First-principles data

Crystal  Symmetry  Case  Theory  Average volume per atom [Å³/atom]  measured
Fe3 H1 Pt1  Pm-3m  -  r²SCAN  10.7  -
Cd2 Cu1 Ga1 Te4  I-42m  -  HSE06  31.4  -
Al1 C2 K1 O6  P-3m1  -  r2SCAN+rVV10  13.5  -
vanadium oxydibromide (VOBr2)  C2  -  r2SCAN+rVV10  21.1  -
Co1 S3 Th1  Cmcm  -  r²SCAN  19.7  -
F4 Na2 Ni1  I4/mmm  -  r2SCAN+rVV10  12.5  -
F1 Nb3 O7  Cmmm  -  r²SCAN  14.2  -
F6 Hg2 Rb1  P4/m  -  r2SCANh  19.6  -
Ru1 V2  I4/mmm  -  r²SCAN  13.2  -
cubic lithium antimonide  -  at 4.5 GPa  SCAN  15.7  Li3Sb (Fm-3m) at ambient pressure: volume = 17.64 Å³/atom (diffraction)
lead fluoride (PbF2)  Fm-3m  -  LDA  16.4  volume = 17.38 Å³/atom (diffraction)
Fe2 Rh1 Si1  F-43m  -  r²SCAN  12.0  -
Mo3 N4 Nb1  P4/mmm  -  PET-OMat-S (machine-learned potential)  10.4  -
Pb1 Sb1 Te2  R-3m  -  r²SCAN  32.7  -
Al7 Na3 P8  P-3m1  -  r2SCAN+rVV10  19.4  -
Lu1 Te2 Tl1  R-3m  -  r2SCAN+rVV10  33.2  -